Simulation summary

formula & space group & system & lab value & theory & remark & result \\
\hline
rhombohedral Ba$_{2}$SrTeO$_{6}$ & R$\bar{3}$, rhombohedral & K$_{\mathrm{Ba}}$ & - & DD-RSH-CAM & further charges may be stable & trap level E$_{t}$ − E$_{v}$ (0/-1) 1.81 eV; trap depth E$_{c}$ − E$_{t}$ (0/-1) 5.18 eV \\
orthorhombic Sr$_{2}$HgAsSb & Cmc2$_{1}$, orthorhombic & (001) plane strained biaxially by +1%, remaining dimensions unchanged & - & hybrid DFT (HSE06) & - & calculated band gap E$_{g}$ 0.4 eV \\
rhombohedral La$_{3}$Au$_{3}$Sb$_{2}$AsH$_{3}$ & R3, rhombohedral & - & - & PET-MAD-S 1.6 (machine-learned potential) & - & volume 20 Å³/atom \\
rhombohedral ScZrSeS & R3m, rhombohedral & - & - & DFT (r2SCAN) & - & formation enthalpy -1.8 eV/atom \\
BiCu2O2(AsO4) & Pnma & at 600 K & - & DFT (r2SCAN) & - & κ$_{lat}$ (a axis) 1.2 W/(m·K); lattice thermal conductivity κ$_{l}$ in the b direction 2.6 W/(m·K); κ$_{L}$ along c 1.1 W/(m·K) \\
cubic Pt$_{3}$Al & - & (111)-plane biaxial strain: -2% & - & AM05 & - & DOS within ~0.2 eV of E$_{F}$ 0.655 states/eV per atom; mean carrier speed at the Fermi energy 3.907 10⁵ m/s \\
monoclinic K$_{2}$AcScTe$_{4}$ & P2/m, monoclinic & - & - & r²SCAN+rVV10 & - & electron occupation of the 3p subshell per potassium atom 6.0; normalized first moment of the occupied K 3p projected density of states about the VBM -13.76 eV; electron occupation of the 3d subshell per scandium atom 1.6; normalized first moment of the occupied Sc 3d projected density of states about the VBM -1.68 eV; electron occupation of the 6d subshell per actinium atom 1.9; electron occupation of the 5f subshell per actinium atom 0.5 \\
monoclinic KDy$_{2}$Cl$_{7}$ & P2$_{1}$/c, monoclinic & - & - & r²SCAN and r²SCAN+rVV10 & - & highest LO frequency of the IR-active modes 281 cm-1 \\
Ca3SnF2 & Cmcm & - & - & DFT (r2SCAN) & - & modulus of elasticity in shear 28.3 GPa; Young's modulus E 70.4 GPa; Poisson's ratio ν 0.24; mass per unit volume 3.35 g cm⁻³; hydrostatic bulk modulus 44.8 GPa; A^U 0.29 \\
monoclinic Ag$_{2}$Mn$_{3}$O$_{8}$ & C2/m, monoclinic & - & - & r²SCAN+U & - & compression modulus 136 GPa \\
tetragonal CaPd$_{2}$P$_{2}$ & I4/mmm, tetragonal & Pd 3d5/2 core level & - & hybrid DFT (HSE06) & - & core-level binding energy referenced to the Fermi level 334.29 eV \\
orthorhombic VMn$_{3}$Ir$_{4}$ & Pmmm, orthorhombic & - & - & DFT (r2SCAN) & - & normalized volume derivative of the magnetic moment, (V/M)(dM/dV) 0.93; hydrostatic bulk modulus 232 GPa \\
monoclinic TiS$_{3}$ (titanium trisulphide) & P2$_{1}$/m, monoclinic & n-type carriers & - & r²SCAN with spin–orbit coupling & The undoped crystal's own electrons and holes change the coefficient by 10 μV/K or more up to 10¹⁹ per cm³ at 600 K and up to 10¹⁹ at 900 K, and the second set's often at heavier doping and lower temperature too. Those values, of which some even have their sign reversed, hang on the gap, and on giving electrons and holes the same relaxation time. r2SCAN usually makes a gap too narrow. HSE06 gives these bands a gap of 1.08 eV & Seebeck coefficient at 600 K and a carrier concentration of 1e+18 cm⁻³ -199 uV/K; Seebeck coefficient at 600 K and a carrier concentration of 1e+19 cm⁻³ -398 uV/K; Seebeck coefficient at 600 K and a carrier concentration of 1e+20 cm⁻³ -221 uV/K; Seebeck coefficient at 600 K and a carrier concentration of 1e+21 cm⁻³ -80 uV/K \\
NaAg(CN)2 & C2/c & - & - & hybrid DFT (HSE06) & - & calculated band gap E$_{g}$ 3.7 eV \\
orthorhombic Ga$_{2}$Al$_{2}$As$_{2}$O$_{9}$ & Pbam, orthorhombic & n-type carriers & - & HSE06 with spin–orbit coupling & - & Seebeck coefficient at 600 K and a carrier concentration of 1e+18 cm⁻³ -559 uV/K; Seebeck coefficient at 600 K and a carrier concentration of 1e+19 cm⁻³ -362 uV/K; Seebeck coefficient at 600 K and a carrier concentration of 1e+20 cm⁻³ -176 uV/K; Seebeck coefficient at 600 K and a carrier concentration of 1e+21 cm⁻³ -49 uV/K \\
rhombohedral La$_{2}$TeF$_{4}$ & R$\bar{3}$m, rhombohedral & calculated at 600 K & - & DFT (r2SCAN) & - & 100 × F$_{cubic}$/F$_{harmonic}$ at classical thermal displacements 23; four-phonon share of heat-carrying phonon scattering in per cent 15; percentage of κ$_{lat}$ carried by phonon coherences 24 \\
orthorhombic Cu$_{2}$SiS$_{3}$ & Cmc2$_{1}$, orthorhombic & Mn$_{\mathrm{Cu}}$ & - & r²SCAN with HSE06 band edges & further charges may be stable & unpaired-spin count for q = +1 5; unpaired-spin count for q = 0 4 \\
Al2O3 & P63/mmc & at 12 GPa & Al2O3 (R-3c) at ambient pressure: volume 8.48 Å³/atom (diffraction) & AM05 & - & volume 9 Å³/atom \\
tetragonal Hf$_{3}$ZrTi$_{2}$N$_{6}$ & P4/mmm, tetragonal & - & - & DFT (r2SCAN) & - & lattice constant a 3.153 Å; cell parameter along the c axis 13.38 Å; mass per unit volume 10.07 g cm⁻³; avg. NN distance r$_{NN}$ 2.184 Å \\
cubic Na$_{3}$AgGeTe$_{4}$ & P$\bar{4}$3n, cubic & - & - & hybrid DFT (HSE06) & - & calculated band gap E$_{g}$ 1.5 eV \\
monoclinic Au$_{2}$HgSiS$_{3}$Te & Cm, monoclinic & (001)-plane biaxial strain: +2.25% & - & DFT-PBEsol & - & volume 24 Å³/atom \\
tetragonal Nb$_{2}$NiRuSn$_{2}$ & I$\bar{4}$2d, tetragonal & - & - & r²SCAN with spin–orbit coupling & The undoped crystal's own electrons and holes change the coefficient by 10 μV/K or more up to 10¹⁹ per cm³ at 600 K and up to 10²⁰ at 900 K, and the second set's often at heavier doping and lower temperature too. Those values, of which some even have their sign reversed, hang on the gap, and on giving electrons and holes the same relaxation time. HSE06 gives these bands a gap of 0.58 eV & intrinsic Seebeck coefficient along the a axis at room temperature 62 uV/K; intrinsic Seebeck coefficient along the a axis at 600 K -16 uV/K; intrinsic Seebeck coefficient along the a axis at 900 K -63 uV/K; c-axis Seebeck coefficient α$_{c}$ (undoped, T = 300 K) 177 uV/K; c-axis Seebeck coefficient α$_{c}$ (undoped, T = 600 K) 73 uV/K; c-axis Seebeck coefficient α$_{c}$ (undoped, T = 900 K) 7 uV/K \\
hexagonal ThGa$_{2}$ & P6/mmm, hexagonal & hole-type charge carriers & - & r²SCAN with spin–orbit coupling & The undoped crystal's own electrons and holes change the coefficient by 10 μV/K or more up to 10²¹ per cm³ at 300 K, up to 10²¹ at 600 K and up to 10²¹ at 900 K, and the second set's often at heavier doping and lower temperature too. Those values, of which some even have their sign reversed, hang on the overlap, and on giving electrons and holes the same relaxation time. r2SCAN can close a real gap & Seebeck coefficient at 600 K and a carrier concentration of 1e+18 cm⁻³ -55 uV/K; Seebeck coefficient at 600 K and a carrier concentration of 1e+19 cm⁻³ -55 uV/K; Seebeck coefficient at 600 K and a carrier concentration of 1e+20 cm⁻³ -54 uV/K; Seebeck coefficient at 600 K and a carrier concentration of 1e+21 cm⁻³ 10 uV/K \\
half-Heusler LiAlSi & - & - & - & DFT (r2SCAN) & - & elastic stiffness constant C$_{11}$ 141 GPa; elastic stiffness constant C$_{12}$ 30.9 GPa; elastic stiffness constant C$_{44}$ 65.9 GPa \\
LaCuTeSe & P21/c & - & - & r²SCAN+rVV10 & - & elastic stiffness constant C$_{44}$ 41.2 GPa; elastic stiffness constant C$_{55}$ 29.0 GPa; elastic stiffness constant C$_{66}$ 38.9 GPa; elastic stiffness constant C$_{15}$ -1.6 GPa; elastic stiffness constant C$_{25}$ -1.1 GPa; elastic stiffness constant C$_{35}$ -2.7 GPa \\
tetragonal SrLa$_{2}$Mn$_{6}$Ge$_{6}$ & I4/mmm, tetragonal & - & - & DFT (r2SCAN) & - & PDOS(E$_{F}$) of strontium 4d orbitals per eV per atom of Sr 0.22; PDOS(E$_{F}$) of lanthanum 5d orbitals per eV per atom of La 0.51; PDOS(E$_{F}$) of lanthanum 4f orbitals per eV per atom of La 0.096; PDOS(E$_{F}$) of manganese 3d orbitals per eV per atom of Mn 0.50; PDOS(E$_{F}$) of germanium 4s orbitals per eV per atom of Ge 0.028; PDOS(E$_{F}$) of germanium 4p orbitals per eV per atom of Ge 0.23 \\
Cu6Zn3As4S12 & R3 & interstitial H, in the growth that favours it most & - & r²SCAN with HSE06 band edges & - & defect formation energy E^f for a mid-gap Fermi level 1.59 eV \\
tetragonal LaY$_{2}$Cu & P4/mmm, tetragonal & - & - & DFT (r2SCAN) & - & DOS(E$_{F}$) 1.20 per eV per atom \\
KAgFe2Br8 & P-3 & - & - & r²SCAN+U+rVV10 & - & energy above the ground-state hull 21 meV/atom; mass per unit volume 4.06 g cm⁻³ \\
tetragonal MgNiRh$_{4}$Ga$_{2}$ & P4/mmm, tetragonal & - & - & DFT (r2SCAN) & - & net magnetization 0.3 Bohr magnetons per atom \\
VFeSb & P63/mmc & - & - & DFT (r2SCAN) & - & calculated band gap E$_{g}$ 0.0 eV \\
SrYCuS3 & Cmcm & - & - & DFT (r2SCAN) & - & ε$_{s}$ 14 \\